{"formula": "CuInO2 (delafossite, R-3m, hexagonal axes, 12 atoms per cell)", "source": "experimental", "volume of the unit cell [Å³]": 163.2}
{"formula": "Li4(BePO4)3Br (sodalite type, P-43n, Z = 2)", "source": "experimental", "volume of the unit cell [Å³]": 528}
{"formula": "CeAl2Pt3 (P6/mmm, Z = 1, diffraction)", "source": "experimental", "volume of the unit cell [Å³]": 106.5}
{"formula": "LaVO3 (perovskite, Pm-3m, Z = 1)", "source": "experimental", "volume of the unit cell [Å³]": 59.78}
{"formula": "K3Bi (hexagonal, P63/mmc, Z = 2)", "source": "experimental", "volume of the unit cell [Å³]": 363.5}
{"formula": "Cs2GeF6 (Fm-3m, Z = 4, diffraction)", "source": "experimental", "volume of the unit cell [Å³]": 726.6}
{"formula": "LaOCl (P4/nmm, Z = 2, 298 K)", "source": "experimental", "volume of the unit cell [Å³]": 116.8}
{"formula": "MoC (γ, hexagonal, P-6m2, 2 atoms per cell, possibly oxygen-stabilised)", "source": "experimental", "volume of the unit cell [Å³]": 20.43}
{"formula": "C3H6ON4 (P21/c, Z = 4, 292 K, diffraction)", "source": "experimental", "volume of the unit cell [Å³]": 533.6}
{"formula": "Ta2Te3 (C2/m, 20 atoms per cell, diffraction)", "source": "experimental", "volume of the unit cell [Å³]": 516.5}
{"formula": "SnO (B10 type, P4/nmm, 4 atoms per cell)", "source": "experimental", "volume of the unit cell [Å³]": 69.97}
{"formula": "NbRh3 (Pm-3m, 4 atoms per cell, diffraction)", "source": "experimental", "volume of the unit cell [Å³]": 57.74}